[r2SCAN meta-GGA] YAl2B28 (P1, #1): formation energy per atom = -0.17 eV/atom
[optB88-vdW] HgI (dimercury diiodide) (Cmme, #67): lowest zone-center optical phonon frequency (negative if imaginary) = -63.05 cm-1
[r2SCAN with HSE06 band edges] Ca3Al3NbSi2O14 (P321, #150), F on the O site (F_O), Wyckoff 2d, x = 1/3, y = 2/3, z = 0.78 (remark: further charges may be stable): 0–0 transition energy for hole capture starting from charge state 0 = 4.35 eV, lattice relaxation energy for hole capture by the 0 charge state = 1.34 eV, ⟨ħω⟩ (h⁺ capture, initial q = 0) = 66 meV, lower limit on the Huang–Rhys factor for hole capture by a center of charge 0 = 20.2, classical hole capture barrier (q = 0) = 1.71 eV, photoluminescence peak energy for radiative recombination of a valence-band hole with the defect in charge state 0 = 3.02 eV
[r2SCAN meta-GGA] MgMnRh4Al2 (P4/mmm): cell volume per atom = 13.7 Å³/atom
[r2SCAN meta-GGA] CoNi2PtSi8 (P4/mmm, #123): cell volume per atom = 13.5 Å³/atom
[r2SCAN meta-GGA] L12 Pd3Sn (Pm-3m, #221): reflectance at 450 nm = 63 %, reflectance at 550 nm = 68 %, reflectance at 633 nm = 70 %, reflectance at 650 nm = 69 %
[r2SCANh] SnP2S6 (R3, #146), cell and ions relaxed in r2SCAN+rVV10: calculated band gap Eg = 2.15 eV [experimental value: band gap = 2.3 eV (layered rhombohedral R3, single crystal, UV-Vis-NIR transmission)]
[r2SCAN meta-GGA] V7S8 (P-1): G = 65.0 GPa, modulus of elasticity in tension = 158 GPa, transverse contraction ratio = 0.22, ρ_calc = 4.18 g/cc, incompressibility K = 92.4 GPa, A^U = 0.36 [experimental value: V7S8 (eliopoulosite, P3221): density = 4.545 g/cm³ (single crystal, from empirical formula with minor Ni, Fe, Co, Mo, X-ray density)]
[r2SCAN meta-GGA] ordered V3Ge0.75Si0.25 (Pmmm, #47): cell volume per atom = 13.2 Å³/atom
[PBE0] HfSiO4 (I41/amd), B on Si's site next to N on O's site: (1-/2-) thermodynamic transition level above the valence band edge = 3.94 eV
[r2SCAN meta-GGA] La2W3O12 (lanthanum(III) tungstate) (C2/c, #15): ρ_calc = 6.56 g/cc, energy relative to competing phases = -1 meV/atom, cohesive energy per atom = 6.74 eV/atom [experimental value: density = 6570 kg/m³]
[DFT (PBEsol)] RbAgTl2BrCl3 (Pm, #6), constrained to the RbKTl2BrCl3 lattice: calculated Eg (direct) = 2.463 eV
[r2SCAN meta-GGA] TlAgF4 (P21/c): formation energy per atom = -1.73 eV/atom
[r2SCAN meta-GGA] Cu2Hg0.5Co0.5SnS4 (I-42m, #121), statistically disordered mixed crystal: cell volume per atom = 20.3 Å³/atom
[r2SCAN+rVV10 shifted to the HSE06 gap] Tl2TiCl5F (I4mm): long-wavelength limit of the optical refractive index n∞ = 2.08, electronic dielectric constant = 4.32, RI at 589 nm = 2.18, static electronic birefringence = 0.031, 589 nm birefringence = 0.046, Abbe coefficient = 13
[r2SCAN+U] Mn3Cr4CmO12 (Im-3, #204): electron DOS effective mass = 8.8 m₀, conduction-band effective DOS at 300 K = 6.6e+20 cm⁻³, spacing of the two lowest conduction bands in the spin channel of the CBM = 0.00 eV, energy of the opposite-spin conduction band minimum above the CBM = 0.91 eV, hole effective mass = 5.5 m₀, density-of-states mass md* for holes = 3.1 m₀
[r2SCAN meta-GGA] Mn3P2 (Pnma): unscreened plasma frequency = 1.57 eV, Fermi-surface rms average of vF = 1.91 ×10⁵ m/s, ρ·λ = 41.3 ×10⁻¹⁶ Ω m², min. plasma freq. = 1.23 eV, maximum plasma frequency = 1.81 eV, ρλ product along the best axis = 35.0 ×10⁻¹⁶ Ω m²
[PET-OMat-S (machine-learned potential)] RhCu2Al4 (Cmmm, #65): lowest zone-center optical phonon frequency (negative if imaginary) = 96.75 cm-1
[r2SCAN with HSE06 band edges] Sn/AlN(0001) Schottky junction (remark: this method failed its lab check): ΦBn = 1.98 eV, ΦBp = 3.63 eV
[r2SCAN meta-GGA] fcc elemental ruthenium: DOS near EF (about ±0.2 eV) = 1.033 states/eV per atom, average band velocity magnitude at EF = 7.082 10⁵ m/s, Voigt–Reuss–Hill shear modulus = 201.6 GPa, Young's modulus E in the Hill approximation = 503.5 GPa, C11 = 510.9 GPa, C12 = 246.1 GPa [experimental value: Ru (P63/mmc): shear modulus = 172 GPa, Young's modulus = 412 GPa (approximate)]
[HSE06 hybrid DFT] β-gallium sesquioxide (C2/m, #12), pair made of C on the O site and Al on the Ga site (C_O–Al_Ga) (remark: Al_Ga–C_O(+4) has rearranged away from the named sites; C_O(+5) may not be converged): complex binding energy for Fermi level at the host's own trapped hole's level (energy released on pairing) = -0.47 eV
[PET-OMat-S (machine-learned potential)] Ta4NiIr7 (C2/m, #12), biaxially strained by +1% in the (001) plane: energy difference ΔE with respect to the unstrained lattice = 4.511 meV/atom, half-trace of the in-plane stress tensor (compression negative) = 4.635 GPa
[optB88-vdW] CsAgO (I4/mmm): cell volume per atom = 27.7 Å³/atom [experimental value: volume = 26.96 Å³/atom (diffraction)]
[r2SCAN+rVV10] C4H11NO2 (P2_1/c, #14): G = 6.1 GPa, modulus of elasticity in tension = 16.0 GPa, transverse contraction ratio = 0.32, ρ_calc = 1.31 g/cc, incompressibility K = 13.2 GPa, A^U = 0.74
[r2SCAN meta-GGA] Ni3Te2 (P2_1/m, #11): electron occupation of the 3d subshell per nickel atom = 8.9, occupied Ni 3d band center relative to the Fermi level = -1.89 eV, electron occupation of the 5s subshell per tellurium atom = 1.8, occupied Te 5s band center relative to the Fermi level = -12.53 eV, electron occupation of the 5p subshell per tellurium atom = 4.3, occupied Te 5p band center relative to the Fermi level = -4.61 eV
[r2SCAN meta-GGA] CdBeS2 (I-42d): stiffness matrix element C11 = 117 GPa, stiffness matrix element C12 = 62.3 GPa, stiffness matrix element C13 = 61.5 GPa, stiffness matrix element C33 = 91.5 GPa, stiffness matrix element C44 = 47.3 GPa, stiffness matrix element C66 = 46.1 GPa
[r2SCAN+rVV10] C18H15ClN4O2 (P-1, #2): cell volume per atom = 9.6 Å³/atom
[r2SCAN meta-GGA] KTl2GaF6 (Fm-3m): formation energy per atom = -2.60 eV/atom
[r2SCAN meta-GGA] Mg2TiNbN4 (P2/m, #10): real permittivity ε′ at 633 nm = 7.5, imaginary relative permittivity (2nk) at 633 nm = 0.71
[r2SCAN meta-GGA] AlSnO(BO3) (Pnma, #62): E_above_hull = 0.0 meV/atom, cohesive energy per atom = 6.03 eV/atom, ρ_calc = 4.60 g/cc, energy of formation including the spin-orbit interaction = -2.539 eV/atom
[r2SCAN meta-GGA] Mn2VGa (P4/mmm, #123): net magnetization = 0.91 T, spin polarisation P(EF) = 12 % [experimental value: Mn2VGa (L2_1, Fm-3m): saturation moment per atom = 0.415 μB]
[rSCAN] SrCrF6 (P312, #149), constrained to the SrMoF6 lattice: net magnetic moment μ = 0.25 Bohr magnetons per atom